Simulation summary

Calculations on orthorhombic Au₉Li (Pmmm) with optPBE-vdW yield a volume of 17.9 Å³ per atom.
Calculations on tetragonal KGaTe₂ (I4̄2d) with r²SCAN+rVV10 yield a density of 4.30 g/cm³, an energy above competing phases of 51 meV/atom and a cohesive energy of 3.03 eV/atom.
Calculations on orthorhombic HfFeSn (Cmcm) with DFT (r2SCAN) yield a mean Bader charge (Hf) of 1.12 e, a mean Bader charge (Fe) of -0.47 e and a mean Bader charge (Sn) of -0.65 e.
With DFT (r2SCAN), we obtain for a small hole polaron in tetragonal tritin tetroxide (P4₂/mbc) a trapping energy of 0.09 eV, a level above valence band of 0.60 eV and a distortion energy of 0.51 eV.
With r²SCAN shifted to the HSE06 gap, we obtain for triclinic Na₂HgPdF₆ (P1) a refractive index at 589 nm (at 24° from a) of 1.57, a refractive index at 589 nm (at 13° from b) of 1.63 and a refractive index at 589 nm (at 45° from c) of 1.66.
Calculations on monoclinic Fr₂Li₃I₄Br (C2/m) with r²SCAN+D3(BJ)-ATM yield a formation energy of -1.77 eV per atom.
With r²SCAN+rVV10, we obtain for Ba3TaP3O (Pnma) a field gradient Vzz (Ta) of -11.9 ×10²¹ V/m², a field gradient's asymmetry (Ta) of 0.50, a quadrupole coupling size (Ta) of 911 MHz, a highest NQR line (Ta) of 190 MHz, a field gradient Vzz (O) of -0.31 ×10²¹ V/m² and a field gradient's asymmetry (O) of 0.98.
Calculations on tetragonal Sr₂Au₄Ge₃Bi (P4̄m2) with DFT (r2SCAN) yield a unscreened plasma energy of free electrons of 4.33 eV, a least unscreened plasma energy over polarisations of 4.01 eV, a lowest plasmon of 12.18 eV, a plasmonic quality −ε1/ε2 at 633 nm of 0.12, a sunlight absorbed by an opaque piece of 39 % and a daylight through a 10 nm film of 32 %.
With DFT (r2SCAN), we obtain for tetragonal PdAu₂Zn (P4/mmm) a formation energy of -0.31 eV per atom.
With HSE06+D3(BJ), we obtain for monoclinic C₂H₆Zn (P2₁/c) (pressurized to 0.5 GPa) (remark: doubtful) a hole mass (harmonic mean over directions) of 1.912 m_e.
Calculations on rhombohedral Al₃B₂As₅ (R3m) with PBE0+SOC yield a computed band gap of 1.82 eV.
Calculations on La3HfN4 (Cmmm) with DFT (r2SCAN) yield a colour CIELAB (L*) of 53, a colour CIELAB (a*) of -4, a colour CIELAB (b*) of -4 and a colour CIELAB (C*) of 6.
Calculations on tetragonal Rh₃Zn₂Sn (P4/mmm) with DFT (r2SCAN) yield a computed band gap of 0.00 eV.
With HSE06 with spin–orbit coupling, we obtain for holes in SrMgBiF (P4/nmm) a Seebeck coefficient at 900 K (doping 1e+18 per cm³) of 412 μV/K, a Seebeck coefficient at 900 K (doping 1e+19 per cm³) of 391 μV/K, a Seebeck coefficient at 900 K (doping 1e+20 per cm³) of 214 μV/K and a Seebeck coefficient at 900 K (doping 1e+21 per cm³) of 105 μV/K.
Calculations on cubic perovskite potassium zinc fluoride with RPBE yield a formation energy of -2.45 eV per atom.
With DFT (r2SCAN), we obtain for Pt5In (Cmmm) a volume of 15.9 Å³ per atom.
With DFT (r2SCAN), we obtain for La2WC2 (P42/mnm) (remark: metallic, and in good metals electrons carry most of the heat) a bulk over shear modulus of 1.93, a longitudinal sound speed of 4.82 km/s, a transverse sound speed of 2.67 km/s, a mean sound speed of 2.97 km/s, a Debye temperature of 337 K and a minimum lattice thermal conductivity of 0.82 W/(m K).
With r²SCAN+rVV10, we obtain for tetragonal TiTaBi (P4/nmm) (remark: metallic, and in good metals electrons carry most of the heat) a bulk over shear modulus of 2.39, a longitudinal sound speed of 2.96 km/s, a transverse sound speed of 1.53 km/s, a mean sound speed of 1.72 km/s, a Debye temperature of 182 K and a minimum lattice thermal conductivity of 0.43 W/(m K).
Calculations on orthorhombic Hf₂TaPt₆ (Cmcm) with Meep, on r²SCAN (remark: a lower bound) yield a wire-grid extinction ratio at 365 nm of 67.6 dB.
Calculations on Sn(Sb) in half-Heusler NbRuSb (F4̄3m) with hybrid DFT (HSE06) yield a transition level above valence band (0/-1) of 0.00 eV and a transition level below conduction band (0/-1) of 1.02 eV.
Calculations on Va(Sb) (q = 0) (site 2 of 2) in tetragonal Al₄PAsSb₂ (I4̄) (40-atom host supercell, chemical potentials taken from the elemental phases) with DFT (r2SCAN) yield a formation energy of 4.16 eV.
Calculations on orthorhombic Sr₂CdAs₂ (1 0 0) (Cmc2₁) (4.4-Å-thick slab) with r²SCAN+D3(BJ)-ATM yield a surface energy of 0.93 J/m².
Calculations on cubic Cs₄LiCa₃Br₁₂ (Im3̄m) with hybrid DFT (HSE06) yield a computed gap of one spin of 5.87 eV.
Calculations on SnSi9 (I-4) with B1WC yield a computed band gap of 1.26 eV.
With DFT (r2SCAN), we obtain for rhombohedral Ti₃RuTe₆ (R3̄) an elastic constant (C11) of 100 GPa, an elastic constant (C12) of 19.2 GPa, an elastic constant (C13) of 41.2 GPa, an elastic constant (C33) of 99.2 GPa, an elastic constant (C44) of 58.1 GPa and an elastic constant (C14) of -1.4 GPa.
Calculations on mobile holes (h⁺) in rhombohedral BaSeF₆ (R3̄m) with r²SCAN with spin–orbit coupling yield a Seebeck coefficient at 900 K (doping 1e+18 per cm³) of 801 μV/K, a Seebeck coefficient at 900 K (doping 1e+19 per cm³) of 603 μV/K, a Seebeck coefficient at 900 K (doping 1e+20 per cm³) of 405 μV/K and a Seebeck coefficient at 900 K (doping 1e+21 per cm³) of 208 μV/K.
With hybrid DFT (HSE06), we obtain for rhombohedral KDyTe₂ (R3̄m) (remark: 4f levels left out) a computed band gap of 1.92 eV.
Calculations on cubic HfAuCu₄ (F4̄3m) with hybrid DFT (HSE06) yield a volume of 13.9 Å³ per atom.
With DFT (r2SCAN), we obtain for Tm2ReC2 (Pnma) a wavelength (dip in reflectance) of 480 nm and a reflectance (dip in reflectance) of 40 %.
Calculations on elpasolite-type Cs₂KAgF₆ with DFT (r2SCAN) yield a volume of 19.5 Å³ per atom. Experiment gives it a volume of 19.31 Å³/atom (diffraction).
Calculations on tetragonal Ca₅In₃ (I4/mcm) with DFT (r2SCAN) yield a volume of 32.9 Å³ per atom.
Calculations on orthorhombic Zr₂PdAu (Pmc2₁) with DFT (r2SCAN) yield a magnetisation of 0.042 T and a spin polarisation at Fermi level of 5 %.